Within r2SCAN+rVV10, Hg2CdO2(SO4) [P-1] is found to have a net magnetic moment of 0.00 μB/atom.
strontium titanate (SrTiO3) [P4/mbm] (ε_biax = +1.6% in the (110) plane, all other strains zero) was studied in PBEsol, where its mean distance to the nearest neighbour equals 2.125 Å, its shortest distance from O to its first shell of neighbours equals 1.948 Å and its longest distance from O to its first shell of neighbours equals 1.979 Å.
Ga4O5 [Pmm2] was studied in r²SCAN, where its theoretical band gap equals 2.48 eV.
Within r2SCAN+rVV10, KSb2O3I [R3m] is found to have a density of 4.43 g/cm³, an energy above competing phases of 40 meV/atom and a cohesive energy of 3.84 eV/atom.
Within PET-OMAD-S (machine-learned potential), tantalum phosphide (TaP) [I41md] (P = 2 GPa) is found to have a volume of 15.3 Å³/atom.
ZrTiN2 [R-3m] was studied in PBEsol with the coupling to phonons, where its Sommerfeld coefficient γ equals 6.07 mJ/(mol K²).
BaBeC3 [P4/nmm] was studied in HSE06, where its theoretical band gap equals 0.66 eV.
Within PBEsol, WTaGe2Si2 [P4/mmm] is found to have a lowest optical phonon at the zone centre (negative if imaginary) of 128.1 cm⁻¹, a resistivity from phonons at 300 K (in the basal plane) of 13.50 μΩ cm, a resistivity from phonons at 300 K (along c) of 35.57 μΩ cm, an electron-phonon coupling constant λ of 0.210 and an electrons' mean free path at 300 K of 13.19 nm.
Within r²SCAN, Tl2AgCuS2 [P21/m] is found to have a density of 7.51 g/cm³, an energy above competing phases of 59 meV/atom and a cohesive energy of 3.08 eV/atom.
Within r²SCAN, ordered W0.5Mo0.5N [Pmm2] is found to have a formation energy of -0.30 eV/atom.
Experiment gives unstrained Ag (Fm-3m) a plasma energy of 9.01 eV (Drude fit by eye to infrared optical constants). hcp Ag [P63/mmc] (+1% uniaxial strain along [1-100]) was studied in PBEsol, where its density of states within about 0.2 eV of the Fermi level equals 0.290 states/eV per atom, its mean Fermi velocity equals 12.85 10⁵ m/s, its Drude plasma energy (mean over directions) equals 9.035 eV, its resistivity times mean free path, ρλ (mean over directions) equals 8.276 10⁻¹⁶ Ω m² and its uniaxial stress, positive in tension equals 0.970 GPa.
NaSbSe2 [P-1] was studied in r²SCAN, where its electronic permittivity by r2SCAN equals 9.53.